Formula, Space group, Functional, Result, observed
mercury iron sulfide HgFe2S2, "I4/mmm, tetragonal", hybrid DFT (HSE06), computed lowest direct bandgap 1.54 eV; bandgap calculated with spin–orbit coupling (SOC) 1.29 eV, -
cesium chloride CsCl2, "I4/mmm, tetragonal", r²SCAN+rVV10, computed lowest direct bandgap 2.55 eV, -
lanthanum magnesium oxide La2MgO4, "Cmce, orthorhombic", hybrid DFT (HSE06), computed lowest direct bandgap 4.67 eV; bandgap calculated with spin–orbit coupling (SOC) 4.65 eV, -
Ag2PdP2O7, "C2/c, monoclinic", GW (G0W0@r²SCAN), computed lowest direct bandgap 3.73 eV; QP weight at the VBM 0.74; quasiparticle weight at the conduction band minimum 0.74; bandgap calculated with spin–orbit coupling (SOC) 3.67 eV; computed minimum direct band gap with spin-orbit coupling 3.68 eV, -
Ac2ZrN2S2, "I4/mmm, tetragonal", DFT (r2SCAN), computed lowest direct bandgap 1.29 eV; bandgap calculated with spin–orbit coupling (SOC) 1.22 eV, -
intermetallic ScMgIr, "I4mm, tetragonal", hybrid DFT (HSE06), computed lowest direct bandgap 0.24 eV; bandgap calculated with spin–orbit coupling (SOC) 0.06 eV; computed minimum direct band gap with spin-orbit coupling 0.14 eV, -
TeO3, Pnna, GW (G0W0@r²SCAN), computed lowest direct bandgap 4.00 eV; QP weight at the VBM 0.76; quasiparticle weight at the conduction band minimum 0.81; bandgap calculated with spin–orbit coupling (SOC) 4.01 eV; computed minimum direct band gap with spin-orbit coupling 4.01 eV, "TeO3 (R-3c): optical gap 3.1 eV (at an unstated temperature, by diffuse reflectance)"
magnesium cadmium oxide MgCd2O3, "P-3m1, trigonal", hybrid DFT (HSE06), computed lowest direct bandgap 2.11 eV; bandgap calculated with spin–orbit coupling (SOC) 2.09 eV; density 6.97 g/cm^3; signed distance to the hull of all other phases (positive above) 53 meV per atom, -
Fr3Ce(PO4)2, P-3m1, hybrid DFT (HSE06), computed lowest direct bandgap 4.13 eV, -
calcium molybdenum oxide Ca2Mo3O8, "P-1, triclinic", hybrid DFT (HSE06), computed lowest direct bandgap 1.74 eV, -
Ag2MgSiTe4, "I-42m, tetragonal", hybrid DFT (HSE06), computed lowest direct bandgap 1.43 eV, -
TlLaP2S6, P21/c, hybrid DFT (HSE06), computed lowest direct bandgap 3.56 eV; bandgap calculated with spin–orbit coupling (SOC) 3.45 eV; computed minimum direct band gap with spin-orbit coupling 3.53 eV, -
Ba4GeBr4, "C2/m, monoclinic", hybrid DFT (HSE06), computed lowest direct bandgap 1.07 eV; bandgap calculated with spin–orbit coupling (SOC) 1.00 eV, -
Na2BeSiSe4, "C2, monoclinic", DFT (r2SCAN), computed lowest direct bandgap 3.33 eV, -
CaSbF5, C2/c, hybrid DFT (HSE06), computed lowest direct bandgap 5.83 eV; bandgap calculated with spin–orbit coupling (SOC) 5.80 eV; computed minimum direct band gap with spin-orbit coupling 5.80 eV, -
barium zinc fluoride BaZn2F6, "C2/m, monoclinic", hybrid DFT (HSE06), computed lowest direct bandgap 7.15 eV; bandgap calculated with spin–orbit coupling (SOC) 6.91 eV, -